Calculated properties

Within GGA-PBEsol, Cr3C2 (P4/mbm) is found to have a volume per atom of 8.2 Å³/atom. Experiment gives Cr3C2 (Pnma) a volume of 9.02 Å³/atom (diffraction).
PdAgAl2 (P4/mmm) was studied in r²SCAN, where its electron occupation of the 4d subshell per palladium atom equals 9.4, its Pd 4d-band center vs. EF (occupied states) equals -4.12 eV, its electron occupation of the 4d subshell per silver atom equals 9.7, its Ag 4d-band center vs. EF (occupied states) equals -6.52 eV, its electron occupation of the 3p subshell per aluminum atom equals 2.4 and its Al 3p-band center vs. EF (occupied states) equals -4.40 eV.
The (02-21) surface of Ag3VSe3S (R3m) (ending in 3 Ag over Se and, on the other side, ending in V over S) was studied in r2SCAN+rVV10, where its surface energy γ̄ (mean of top and bottom surfaces) equals 0.50 J m⁻² and its mean tensile surface stress τ (in-plane average) equals 0.2 N/m.
Within r²SCAN, CoPdP (P4/nmm) is found to have a shear modulus of 72.4 GPa, a Young's modulus E of 193 GPa, a Poisson ratio of 0.34, a ρ_calc of 8.75 g/cc, a bulk modulus of 196 GPa and a universal elastic anisotropy index of 0.39.
CaHfIrAl (F-43m) was studied in PET-MAD-S 1.6 (machine-learned potential), where its frequency of the lowest Γ-point optical mode (negative values denote imaginary frequencies) equals 127.9 1/cm.
SrTiV2O8 (P-3m1) (started as P-3m1) was studied in RS-DDH, where its theoretical smallest direct gap equals 4.258 eV.
W4Se5Te3 (P3m1) was studied in BEEF-vdW, where its formation energy from the elements equals -0.29 eV/atom.
Within r2SCAN+rVV10 shifted to the HSE06 gap, Rb2As2P (Fmmm) is found to have a RI (long-wavelength limit) of 2.63, a high-frequency dielectric constant ε∞ of 6.89, a refractive index at a wavelength of 589 nm of 2.17, an optical anisotropy Δn in the long-wavelength limit of 0.832, a Δn at 589 nm of 0.592 and a photon energy at which the direct absorption coefficient reaches 1 μm⁻¹ of 1.41 eV.
Within r²SCAN, Ag4SbSe5 (I4/m) is found to have a volume per atom of 21.7 Å³/atom.
Within r2SCAN+rVV10, NiMnF8 (Imm2) is found to have a bulk modulus B of 62 GPa.
Within r²SCAN, BaLaMg17 (R3m) is found to have an electron occupation of the 5p subshell per barium atom of 6.0, a Ba 5p-band center vs. EF (occupied states) of -13.69 eV, an electron occupation of the 5d subshell per lanthanum atom of 3.1, a La 5d-band center vs. EF (occupied states) of -1.11 eV, an electron occupation of the 4f subshell per lanthanum atom of 0.1 and a La 4f-band center vs. EF (occupied states) of -0.73 eV.
Within r²SCAN, a (10-12)-oriented ThRu2P2 surface (P3221) is found to have a γ_surf of 1.74 J m⁻².
Within HSE12s, SnMoS3Te (P3m1) is found to have a theoretical bandgap of 0.00 eV.
Within r²SCAN, NbRu6Al5 (Immm) is found to have a Nb 4d partial density of states at the Fermi level per eV per Nb atom of 0.26, a Ru 4d partial density of states at the Fermi level per eV per Ru atom of 1.06 and an Al 3p partial density of states at the Fermi level per eV per Al atom of 0.15.
V2Rh3 (I4/mmm) was studied in r²SCAN, where its volume per atom equals 13.6 Å³/atom.
K2MgZr2Se6 (C2/m) (T = 300 K) was studied in r2SCAN+rVV10, where its third-order anharmonic force in classically sampled thermal configurations as a percent of the harmonic force equals 20, its % of heat-carrying phonon scattering from 4ph processes equals 6 and its percent of lattice heat conduction due to interband phonon tunneling equals 15.